Calculated properties

Compound & Space group & Theory & Remark & Result & observed \\
\hline
tetragonal FeCs$_{2}$GeTe$_{4}$ & I$\bar{4}$2m & GGA-PBEsol & - & C$_{44}$ 7.52 GPa; ω$_{max}$(Γ) of the simulation cell 243.6 cm-1; maximum spin magnetic moment on a single atom 3.244 μ_B; Poisson's ratio from the Hill-averaged bulk and shear moduli 0.292; longitudinal acoustic velocity (polycrystalline average) 2.389 km/s; transverse acoustic velocity v$_{T}$ in polycrystalline form 1.294 km/s & - \\
cubic InCu$_{3}$ & Pm$\bar{3}$m & GGA-PBEsol & - & C$_{44}$ 69.91 GPa; Poisson's ratio from the Hill-averaged bulk and shear moduli 0.355; longitudinal acoustic velocity (polycrystalline average) 4.497 km/s; transverse acoustic velocity v$_{T}$ in polycrystalline form 2.130 km/s; Debye temperature Θ$_{D}$ from the average sound velocity 298.6 K & - \\
tetragonal PtSr$_{2}$Se & P4/mmm & PET-MAD-S 1.6+D3(BJ) (machine-learned potential) & - & C$_{44}$ 17.59 GPa; Poisson's ratio from the Hill-averaged bulk and shear moduli 0.253; longitudinal acoustic velocity (polycrystalline average) 3.599 km/s; transverse acoustic velocity v$_{T}$ in polycrystalline form 2.071 km/s; Debye temperature Θ$_{D}$ from the average sound velocity 222.5 K & - \\
Al3P2As & P3m1 & GFN1-xTB (tight binding) & - & C$_{44}$ 29.73 GPa; Poisson's ratio from the Hill-averaged bulk and shear moduli 0.287; Vickers hardness (empirical model) 5.200 GPa; longitudinal acoustic velocity (polycrystalline average) 6.406 km/s; transverse acoustic velocity v$_{T}$ in polycrystalline form 3.501 km/s; Debye temperature Θ$_{D}$ from the average sound velocity 418.3 K & - \\
AgHg2BSe4 & I-4 & MACE-MPA-0 (machine-learned potential) & - & C$_{44}$ 18.05 GPa; Poisson's ratio from the Hill-averaged bulk and shear moduli 0.384; longitudinal acoustic velocity (polycrystalline average) 3.144 km/s; transverse acoustic velocity v$_{T}$ in polycrystalline form 1.364 km/s; Debye temperature Θ$_{D}$ from the average sound velocity 156.7 K & - \\
hexagonal IrTiGe & P$\bar{6}$m2 & PET-OMat-S (machine-learned potential) & - & C$_{44}$ 49.37 GPa; Poisson's ratio from the Hill-averaged bulk and shear moduli 0.337; longitudinal acoustic velocity (polycrystalline average) 4.906 km/s; transverse acoustic velocity v$_{T}$ in polycrystalline form 2.433 km/s; Debye temperature Θ$_{D}$ from the average sound velocity 327.6 K & IrTiGe (Pnma): Debye temperature 399 K (polycrystal, calorimetric, T^3 term of low-temperature specific heat) \\
tetragonal ZrHf$_{2}$Mg$_{2}$ & I4/mmm & PET-OMat-S (machine-learned potential) & - & C$_{44}$ 58.40 GPa; Poisson's ratio from the Hill-averaged bulk and shear moduli 0.281; longitudinal acoustic velocity (polycrystalline average) 3.904 km/s; transverse acoustic velocity v$_{T}$ in polycrystalline form 2.154 km/s; Debye temperature Θ$_{D}$ from the average sound velocity 253.1 K & - \\
zircon-type lanthanum vanadate & - & GGA-PBEsol & - & C$_{44}$ 34.36 GPa; ω$_{max}$(Γ) of the simulation cell 869.0 cm-1; Poisson's ratio from the Hill-averaged bulk and shear moduli 0.364; longitudinal acoustic velocity (polycrystalline average) 5.884 km/s; transverse acoustic velocity v$_{T}$ in polycrystalline form 2.721 km/s; Debye temperature Θ$_{D}$ from the average sound velocity 370.6 K & - \\
tetragonal Ag$_{4}$CoSc$_{5}$ & P4/mmm & MACE-MPA-0 (machine-learned potential) & - & C$_{44}$ 41.97 GPa; Poisson's ratio from the Hill-averaged bulk and shear moduli 0.305; longitudinal acoustic velocity (polycrystalline average) 4.415 km/s; transverse acoustic velocity v$_{T}$ in polycrystalline form 2.339 km/s; Debye temperature Θ$_{D}$ from the average sound velocity 290.2 K & - \\
rhombohedral Ca$_{2}$GeI$_{6}$ & R$\bar{3}$m & PET-OMAD-S+D3(BJ) (machine-learned potential) & - & C$_{44}$ 9.12 GPa; Poisson's ratio from the Hill-averaged bulk and shear moduli 0.276 & - \\
rhombohedral YTlTe$_{2}$ & R3m & LDA & - & C$_{44}$ 24.29 GPa; Poisson's ratio from the Hill-averaged bulk and shear moduli 0.280; longitudinal acoustic velocity (polycrystalline average) 3.085 km/s; transverse acoustic velocity v$_{T}$ in polycrystalline form 1.706 km/s; Debye temperature Θ$_{D}$ from the average sound velocity 177.6 K & - \\
In5PAs4 & I-4m2 & PET-OMAD-S (machine-learned potential) & - & C$_{44}$ 35.46 GPa; Poisson's ratio from the Hill-averaged bulk and shear moduli 0.295; Vickers hardness (empirical model) 3.976 GPa; longitudinal acoustic velocity (polycrystalline average) 4.084 km/s; transverse acoustic velocity v$_{T}$ in polycrystalline form 2.202 km/s; Debye temperature Θ$_{D}$ from the average sound velocity 242.0 K & - \\
tetragonal Au$_{3}$Li$_{2}$Er & P4/mmm & SevenNet-l3i5 (machine-learned potential) & not the ground state & C$_{44}$ 25.25 GPa; Poisson's ratio from the Hill-averaged bulk and shear moduli 0.374; longitudinal acoustic velocity (polycrystalline average) 2.777 km/s; transverse acoustic velocity v$_{T}$ in polycrystalline form 1.247 km/s; Debye temperature Θ$_{D}$ from the average sound velocity 158.1 K & - \\
trigonal Si$_{5}$Ge$_{6}$C & P3m1 & PET-OMAD-S (machine-learned potential) & - & C$_{44}$ 41.73 GPa; Poisson's ratio from the Hill-averaged bulk and shear moduli 0.263; Vickers hardness (empirical model) 7.023 GPa; longitudinal acoustic velocity (polycrystalline average) 5.915 km/s; transverse acoustic velocity v$_{T}$ in polycrystalline form 3.355 km/s; Debye temperature Θ$_{D}$ from the average sound velocity 411.2 K & - \\
tetragonal HgPb$_{4}$TeSe$_{4}$ & I4/m & GFN1-xTB (tight binding) & - & C$_{44}$ 15.59 GPa; Poisson's ratio from the Hill-averaged bulk and shear moduli 0.285; longitudinal acoustic velocity (polycrystalline average) 3.829 km/s; transverse acoustic velocity v$_{T}$ in polycrystalline form 2.099 km/s; Debye temperature Θ$_{D}$ from the average sound velocity 234.8 K & - \\
cubic SnCdCs$_{2}$I$_{6}$ & Fm$\bar{3}$m & GGA-PBEsol & - & C$_{44}$ 6.26 GPa; Poisson's ratio from the Hill-averaged bulk and shear moduli 0.315; longitudinal acoustic velocity (polycrystalline average) 2.585 km/s; transverse acoustic velocity v$_{T}$ in polycrystalline form 1.345 km/s; Debye temperature Θ$_{D}$ from the average sound velocity 127.4 K & - \\